| Compound | Symmetry | Method | Remark | Result | measured |
|---|---|---|---|---|---|
| Sn2SeS | P2_1/m, no. 11 | r²SCAN+rVV10 | - | calculated direct-gap volume deformation potential a_V 4.49 eV; bulk modulus of elasticity 29.8 GPa | - |
| praseodymium cuprate | Cmce, no. 64 | r²SCAN | 4f levels left out; 4f moments left out | calculated direct-gap volume deformation potential a_V -0.56 eV; logarithmic volume derivative of the magnetic moment 0.41; bulk modulus of elasticity 138 GPa | Pr2CuO4 (I4/mmm): bulk modulus = 165 GPa (powder, 30 K, X-ray diffraction under pressure) |
| BiHfNbO6 | P4_2nm, no. 102 | r²SCAN | - | calculated direct-gap volume deformation potential a_V 1.65 eV; bulk modulus of elasticity 185 GPa | - |
| AgCrSnSe3 | Cmcm | r²SCAN | - | calculated direct-gap volume deformation potential a_V -0.92 eV; logarithmic volume derivative of the magnetic moment 0.20; bulk modulus of elasticity 37.7 GPa | - |
| 2H-tin disulfide | P-3m1, no. 164 | r²SCAN+rVV10 | - | calculated direct-gap volume deformation potential a_V -0.82 eV; bulk modulus of elasticity 25.0 GPa | bulk modulus = 29 GPa (berndtite, single crystal, linear P-V fit to 5 GPa, static compression) |
| hexagonal lanthanum bromide | - | r²SCAN+rVV10 | - | calculated direct-gap volume deformation potential a_V -1.45 eV; bulk modulus of elasticity 31.8 GPa | - |
| SrAg2SnS4 | I222 | r²SCAN | - | calculated direct-gap volume deformation potential a_V 1.54 eV; bulk modulus of elasticity 39.1 GPa | - |